First-principles data

crystal & space group & case & functional & remark & result & experiment \\
\hline
BaTaO2N & P4/mmm & electrons & HSE06+SOC & - & highest power factor normalised by the relaxation time at 300 K with a Seebeck coefficient of magnitude no less than 100 microvolts per K 8.2 ×10¹⁰ W/(m K² s); highest power factor normalised by the relaxation time at 600 K with a Seebeck coefficient of magnitude no less than 100 microvolts per K 35 ×10¹⁰ W/(m K² s) & - \\
V2Pd8NiRu & #12 & +1.6% uniaxial deformation along [010] & r2SCAN & - & distance from palladium to the furthest atom in its first coordination sphere 2.815 angstrom; average lateral strain -0.542 % & - \\
NaCaBe2(BO3)2F & #9 & - & r2SCAN & - & number of electrons in occupied 2p states per B atom 1.1; barycentre of the filled part of the B 2p band referenced to the valence band edge Ev -4.07 eV; number of electrons in occupied 2p states per O atom 5.0; barycentre of the filled part of the O 2p band referenced to the valence band edge Ev -2.40 eV; number of electrons in occupied 2p states per F atom 5.6; barycentre of the filled part of the F 2p band referenced to the valence band edge Ev -4.27 eV & - \\
Ru2Ni4Al3Ge3 & #139 & - & PBEsol & - & electronic DOS in a window of about ±0.4 eV centered on the Fermi energy 0.431 states/eV per atom; shear modulus (VRH average) 56.91 GPa; Hill Young's modulus EH 154.8 GPa; maximum zone-centre vibrational frequency of the computational cell 341.5 cm⁻¹; νH 0.360; longitudinal acoustic velocity (polycrystalline average) 5.622 km/s & - \\
Pt2CdGe & Pmmn & - & r2SCAN & - & number of electrons in occupied 4p states per Ge atom 2.7; occupied Ge 4p band center relative to the Fermi level -4.63 eV & - \\
bcc Sr & - & -0.75% (111) biaxial strain & PBEsol & - & cell volume per atom 50.4 Å3/atom & unstrained Sr (Fm-3m): volume 56.32 Å³/atom (diffraction) \\
bilayer of MgAsSe3 & - & - & r²SCAN+rVV10 & - & perpendicular interlayer spring constant per unit area (k⊥) 44.6 GPa/nm; interlayer shear stiffness 14.1 GPa/nm; van der Waals gap (nucleus to nucleus) 3.30 angstrom & - \\
TiFe4Ir & F-43m & -1.2% uniaxial strain along [001] & MACE-MPA-0 (machine-learned potential) & - & strain energy per atom 1.180 meV/atom; uniaxial stress σ (positive in tension) -2.465 GPa & - \\
Li3AgAt4 & I-42m & - & r²SCAN+rVV10 & - & average volume of lithium atoms by Bader partitioning 4.3 Å^3; average volume of silver atoms by Bader partitioning 27.0 Å^3; average volume of astatine atoms by Bader partitioning 61.2 Å^3 & - \\
V2OF5 & P1 & - & r²SCAN+U & - & energy above the convex hull 0.0 meV/atom; density 3.52 g/cm³ & - \\
amorphous HfSiO (atomic ratio Hf:Si:O = 16.7:16.7:66.7) & - & Pb atom occupying a Hf site, average over sites & HSE06 & this method failed its lab check; a learned potential made the glass & trap level Et − Ev (0/-) 2.59 eV; trap depth Ec − Et (0/-) 3.35 eV; trap level Et − Ev (-/2-) 2.04 eV; trap depth Ec − Et (-/2-) 3.90 eV; trap level Et − Ev (0/2-) 2.31 eV; trap depth Ec − Et (0/2-) 3.63 eV & - \\
Al4SbAs3 & P-43m & As on Al's site & r²SCAN+rVV10 with HSE06 band edges & - & zero-phonon line (ZPL) for hole capture at q = 0 0.81 eV; Franck-Condon shift dFC for capture of a hole by a center of charge 0 0.14 eV; mean phonon energy Eph for capture of a hole by the 0 charge state 31 meV; lower limit on the Huang–Rhys factor for hole capture by a center of charge 0 4.5; classical nonradiative hole-trapping barrier (defect charge 0 before capture) 0.81 eV; PL peak position for radiative hole capture by the 0 charge state 0.67 eV & - \\
K2Zr(BO3)2 & #166 & Be atom occupying a B lattice site, at the allowed chemical potentials that minimize its formation energy & r²SCAN with HSE06 band edges & further charges may be stable & formation energy with the Fermi level at midgap -0.24 eV & - \\
TlAg2SnBr8 & #2 & - & r²SCAN+rVV10 & - & net spin moment 0.00 Bohr magnetons per atom & - \\
Ca3Mg7Zn2 & #166 & - & r2SCAN & - & volume-normalised absorption cross-section of a small spherical particle in water over 400–700 nm 23 μm²/μm³; volume-normalised absorption cross-section of a small spherical particle in water over 700–1350 nm 2.6 μm²/μm³ & - \\
SrZn5 & P6/mmm & - & HISS & - & cell volume per atom 18.8 Å3/atom & SrZn5 (Pnma): volume 19.59 Å³/atom (diffraction) \\
amorphous SiNO (atomic ratio Si:N:O = 36.4:18.2:45.5) & - & Bi atom occupying a Si site, average over sites & HSE06 & this method failed its lab check in oxides; a learned potential made the glass; HSE06 spreads holes too much in silica & trap level Et − Ev (+/0) 0.71 eV; trap depth Ec − Et (+/0) 4.74 eV; trap level Et − Ev (0/-) 1.55 eV; trap depth Ec − Et (0/-) 3.91 eV; trap level Et − Ev (-/2-) 4.97 eV; trap depth Ec − Et (-/2-) 0.49 eV & - \\
SrAg2SnS4 & #23 & - & r2SCAN & - & conduction-band effective mass along a 0.22 m₀; b-axis electron effective mass 0.35 m₀; me* along c 0.48 m₀ & - \\
Cd2Mn2O7 & #2 & - & r²SCAN+U & - & calculated minimum direct band gap 1.60 eV & - \\
LiPuF4 & I41/a & - & r2SCAN & - & energy above the convex hull 46 meV/atom; E_coh 5.20 eV atom⁻¹; density 6.86 g/cm³; E_form (SOC) -3.785 eV atom⁻¹ & - \\
VMoO5 & #85 & (201) face, O-terminated, with O (out of VO2), VO (out of VO2) and O beneath, from the bulk band edges & r²SCAN+rVV10 & - & surface ionization potential 6.37 eV & - \\
V2CoIrGe2 & #6 & - & r2SCAN & - & second-order elastic constant C11 313 GPa; second-order elastic constant C12 143 GPa; second-order elastic constant C13 136 GPa; second-order elastic constant C22 304 GPa; second-order elastic constant C23 134 GPa; second-order elastic constant C33 327 GPa & - \\
Hf4AlSnC2 & #187 & - & r2SCAN & - & calculated band gap in the presence of spin-orbit coupling 0.00 eV & - \\
ScRuSbO6 & #102 & calculated at 600 K & r2SCAN & - & 50% quantile of the κL-weighted phonon frequency distribution 84 cm⁻¹; 90% quantile of the κL-weighted phonon frequency distribution 226 cm⁻¹ & - \\
C9H8N2O2S & P21 & - & r²SCAN+rVV10 & - & electron effective mass 3.30 m₀ & - \\
PdPt5Zn6 & #10 & - & r2SCAN & - & plasma energy ħω_p 6.85 eV; rms Fermi velocity ⟨v_F²⟩^(1/2) 11.6 ×10⁵ m/s; ρ0λ product 12.6 ×10⁻¹⁶ Ω m²; smallest principal plasma frequency 5.96 eV; plasma frequency along the direction where it is highest 8.24 eV; ρ0λ along the best axis 8.77 ×10⁻¹⁶ Ω m² & - \\
MnRhGeO6 & #102 & - & r²SCAN+U & - & Curie temp. 145 K; TMF 233 K; Curie-Weiss temperature θCW -145 K; energy span of the magnon dispersion 138 meV; spin-wave stiffness constant D 239 meV Å²; exchange constant A 2.2 pJ/m & - \\
Pd5AgAl6 & #10 & - & r2SCAN & - & wavelength of the dip in reflectivity 560 nm; reflectivity at the dip 17 % & - \\
Mg5Pd4Ni & #123 & (101) face, 11.8-Å-thick slab & BEEF-vdW & doubtful & electronic DOS in a window of about ±0.2 eV centered on the Fermi energy 0.426 states/eV per atom & - \\
thortveitite-type Sc2Ge2O7 & #12 & negative charge carriers (e⁻) & r²SCAN+SOC & - & highest power factor normalised by the relaxation time at 300 K with a Seebeck coefficient of magnitude no less than 100 microvolts per K 8.4 ×10¹⁰ W/(m K² s) & - \\
P21/c MoO2(10-1) on Pnma SnS(100) & - & - & r²SCAN+rVV10 with HSE06 band edges & this method failed a lab check: a barrier's change between two metals on one substrate & n-type Schottky barrier height 1.22 eV; p-type Schottky barrier height 0.0124 eV & - \\
AgReCl6 & #148 & - & r2SCAN & - & number of electrons in occupied 4d states per Ag atom 9.8; occupied Ag 4d band center relative to the Fermi level -2.58 eV; number of electrons in occupied 5d states per Re atom 4.9; occupied Re 5d band center relative to the Fermi level -3.77 eV; number of electrons in occupied 3p states per Cl atom 5.3; occupied Cl 3p band center relative to the Fermi level -3.09 eV & - \\